SevenNet-l3i5 (machine-learned potential) run on In2PdNi5 [I4/mmm] finished: atomic volume = 13.8 Å³/atom
HSE run on BeWThB3 [Pbam] finished: atomic volume = 11.9 Å³/atom
rVV10 run on AlFe4Hf3 [R-3m] finished: atomic volume = 14.7 Å³/atom
PET-OMat-S (machine-learned potential) run on MoNb2Al [Immm] finished: atomic volume = 17.1 Å³/atom
SevenNet-l3i5+D3(BJ) (machine-learned potential) run on SnMgSi2O6 [R3] finished: atomic volume = 12.5 Å³/atom
r2SCAN+U run on orthorhombic VErO3 finished: atomic volume = 11.0 Å³/atom
r²SCAN run on BiAgK2F6 [P2_1/c] finished: atomic volume = 18.0 Å³/atom
HSE06+D3 run on SrSiAs2 [I-42d] finished: atomic volume = 23.9 Å³/atom
r2SCAN+rVV10 run on Cu2TlRbBr4 [I222] finished: atomic volume = 30.2 Å³/atom
r²SCAN run on MgCa2Te3 [Cmcm] finished: atomic volume = 37.1 Å³/atom
MEAM (force field) run on Cu3Au-type Cu3Pt, -1.5% uniaxial strain along [110] finished: atomic volume = 12.7 Å³/atom
r2SCAN+D4 run on SiOS [P2_12_12_1] finished: atomic volume = 17.4 Å³/atom
GGA-PBEsol run on MgK2H3F [Immm], at 4.5 GPa finished: atomic volume = 13.6 Å³/atom
HISS run on V2O5 [P-1] (remark: doubtful: it relaxed to a cell whose proportions differ from the given one's by over 8%) finished: atomic volume = 13.7 Å³/atom; vs measured: V2O5 (Pmmn): volume 12.80 Å³/atom (292 K, diffraction)
r²SCAN run on Sc5O7 [C2/m] finished: atomic volume = 10.9 Å³/atom
PET-OMat-S (machine-learned potential) run on InO [I4/mmm], at 4 GPa finished: atomic volume = 18.2 Å³/atom
r2SCAN+rVV10 run on Li2SiO3 [Cmc21] finished: atomic volume = 9.6 Å³/atom; vs measured: volume 9.83 Å³/atom (298 K, diffraction)
r2SCAN+rVV10 run on FrLiCdSe2 [I-4m2] finished: atomic volume = 28.7 Å³/atom
r²SCAN run on Ga8ZnY2 [P4/mmm] finished: atomic volume = 19.0 Å³/atom
r²SCAN run on YRhPdSi2 [I-4m2] finished: atomic volume = 16.5 Å³/atom
r2SCAN+U+rVV10 run on CuCeNa2Cl8 [P-1] finished: atomic volume = 25.2 Å³/atom
GGA-PBEsol run on Ga5In2P6Sb [R3m], +1.5% biaxial strain in the (0001) plane finished: atomic volume = 23.2 Å³/atom
SevenNet-0 (machine-learned potential) run on Ni2PdMoGe2 [P4mm] finished: atomic volume = 13.8 Å³/atom
r2SCAN+D3(BJ)-ATM run on Mg4S3O5 [R3] finished: atomic volume = 12.5 Å³/atom